First-principles data

Crystal & Space group & System & Method & Remark & Computed Eg^dir [eV] & measured \\
\hline
BaPbCl4 & P4/mmm & (101) surface, 8.2 Å film & HSE06 & - & 4.782 & - \\
ZnMg3S3Te & Pm, monoclinic & - & PBEsol+D3(BJ) & - & 2.119 & - \\
HgCdCu4Br8 & Amm2, orthorhombic & - & ωB97X & - & 6.499 & - \\
C7H8N2O2 & P-1, triclinic & - & r²SCAN+D3(BJ) & - & 2.939 & - \\
CaIn2O4 & I4/mmm & - & HSE06+D3(BJ) & - & 2.273 & CaIn2O4 (orthorhombic, Pnma): band gap = 3.88 eV (powder, diffuse reflectance) \\
InAl2PAs2 & P3m1 & +2% uniaxial strain along [0001] & HSE06 & - & 1.582 & - \\
AlIn2YN4 & Pm, monoclinic & on the lattice of YGa2AlN4 & HSE06 & - & 2.617 & - \\
C5H7Br2N5 & Pnma & - & HSE06+D3 & - & 3.591 & - \\
AuAgS2 & C2/m, monoclinic & +2% uniaxial strain along [100], other dimensions held & HSE06+D3(BJ) & doubtful & 1.778 & - \\
silver gallium telluride (AgGaTe2) & R3m, rhombohedral & (11-20)-oriented surface, 11.1 Å film & HISS+SOC & - & 0.998 & bulk AgGaTe2 (chalcopyrite, I-42d): band gap = 1.32 eV (direct) \\
Ga2Cu2Se3Te & C2, monoclinic & +2.4% shear strain between [100] and [010] & DD-r²SCANH+SOC & - & 1.122 & - \\
Na2ThAs2 & P-3m1 & on the lattice of Na2ThP2 & DD-r²SCANH & - & 2.409 & - \\
indium tantalate (InTaO4) & C2/m, monoclinic & - & BEEF-vdW & - & 3.771 & - \\
Zn6CdS7 & R3m, rhombohedral & - & r²SCAN+D4 & - & 2.138 & - \\
magnesium cyanamide (MgCN2) & P63/mmc, hexagonal & +4.5% shear strain between [1-100] and [0001] & LDA & - & 3.974 & - \\
HfBa6O8 & Fm-3m, cubic & - & HSEsol & - & 3.763 & - \\
SrBaTe2 & R3m, rhombohedral & - & sX-LDA & - & 2.514 & - \\
Sn2HfGeO8 & Cmmm, orthorhombic & - & HSE03 & - & 3.404 & - \\
BaMgPH & P63mc & -2% biaxial strain in the (0001) plane & DD-RSH-CAM & - & 2.649 & - \\
MoW3Se4Te4 & Cm, monoclinic & +1% uniaxial strain along [100] & r²SCAN+D3(BJ) & - & 1.179 & - \\
NaKFrP & P-3m1, trigonal & - & N12-SX & - & 0.316 & - \\
Ga2Se2Te & I41md, tetragonal & +0.75% biaxial strain in the (001) plane & GW (G₀W₀@HSE06) & - & 3.256 & - \\
AlGa2N3 & Cmc21, orthorhombic & - & PBEsol+D3 & - & 2.774 & AlGa2N3 (alloy, P63mc): band gap = 4.09 eV (film, photoluminescence peak) \\
Cu2CaO2 & I41/amd, tetragonal & - & r²SCAN+D4 & - & 1.724 & - \\
Rb2TlI3 & Immm & - & HSE06 & - & 4.221 & - \\
gallium(II) sulfide (GaS) & R-3m, rhombohedral & - & HSE06+D3(BJ) & - & 2.630 & GaS (3-layer polytype, R-3m): band gap = 2.55 eV (film, room-temperature photoluminescence) \\
chalcopyrite copper indium sulfide & I-42d, tetragonal & at 3 GPa & PBEsol & doubtful: the gap is so narrow that the bands may be crossed or inverted & 0.118 & CuInS2 (chalcopyrite, I-42d) at ambient pressure: band gap = 1.55 eV \\
Pb3SnS2Se2 & R-3m & - & r²SCAN & - & 0.354 & - \\
NaSnBr3 & Cmc21 & - & LDA & - & 2.198 & - \\
Hg2Cd2MgS5 & Imm2, orthorhombic & - & r²SCAN & - & 0.968 & - \\
GePtO4 & I41md, tetragonal & - & DD-r²SCANH & - & 3.057 & - \\
CaPbWO6 & P312 & - & HISS & - & 3.722 & - \\